r2SCAN+D3(BJ) run on BaMgAgGe2 [I-4m2, tetragonal] finished: volume = 23 Å³ per atom
r2SCAN with HSE06 band edges run on BiRuSe [P2_1/c, monoclinic], fluorine on the selenium site (F_Se), in the growth regime where the defect forms most readily finished: formation energy with Fermi level at valence band top (charge +1) = 2.15 eV, formation energy with Fermi level at valence band top (charge 0) = 3.00 eV, formation energy with Fermi level at valence band top (charge -1) = 3.52 eV
r2SCAN run on (100)-oriented LiGaCl4 surface [P2_1/c, monoclinic], top layer Cl, then GaCl finished: surface energy = 0.1 J/m²
PBEsol run on TiNbC [R3m] finished: elastic constant C13 = 115.4 GPa, elastic constant C33 = 273.0 GPa, elastic constant C44 = 10.72 GPa, Poisson's ratio (Hill average) = 0.417
r2SCAN run on Mo2CoNiSi2 [R3m, rhombohedral] finished: density of states within about 0.2 eV of the Fermi level = 0.937 states/eV per atom
PBEsol ΔSCF, scaled to measurement run on GdLuI6 [R3, rhombohedral] finished: estimated energy of Ce³⁺'s lowest 4f-5d absorption = 3.21 eV
r2SCAN run on chalcopyrite CuGaS2 [I-42d] finished: largest longitudinal e = 0.09 C/m², largest longitudinal d = 0.9 pC/N, largest shear d = 1.6 pC/N, size of hydrostatic d = 0.0 pC/N, largest longitudinal g = 10.0 mV m/N, largest thickness coupling k2 = 0.1 %
r2SCAN run on Ba5InGa2 [I4/mcm, tetragonal] finished: mean Bader charge (Ba) = 1.01 e, mean Bader charge (In) = -2.19 e, mean Bader charge (Ga) = -1.43 e